First-principles data

crystal; space group; method; remark; net spin moment [μ_B/atom]; lab value
Fe4HfN5; I-4; r²SCAN; -; 0.00; -
Mg5Cr2O7; P3m1; r²SCAN+U; -; 0.00; -
ordered Hf0.5Zr0.5B; Amm2; r²SCAN; -; 0.00; -
Ti2SbP; P63/mmc; r²SCAN; -; 0.00; -
CeNi3Te6; R-3; r²SCAN; -; 0.00; -
Nb2AsTe2; P-3m1; r²SCAN+D4; -; 0.07; -
Cs2FeO(SO4)F; P2_1/m; r²SCAN+U; -; 0.00; -
LiBa2Au; Amm2; r²SCAN; -; 0.00; -
tellurium dioxide; Ama2; r²SCAN+rVV10; -; 0.00; -
BaPbFe4O8; Imm2; PBE+U; -; 0.00; -
La3Mg; Fm-3m; GGA-PBE; -; 0.00; -
KRh2Ge2; I4/mmm; GGA-PBEsol; -; 0.00; -
Mn2Co4SnSb; P4/mmm; GGA-PBE; -; 1.38; Co2MnSn0.5Sb0.5 (alloy, Fm-3m): saturation moment per atom = 1.315 μB (5 K, SQUID)
Co3VSe4; R3m; r²SCAN+rVV10; -; 0.00; -
Bi2Se3; Pnnm; r²SCAN; -; 0.00; -
LiMnF4; P2_1/c; r²SCAN+U+rVV10; the magnetic order is undecided; 0.67; -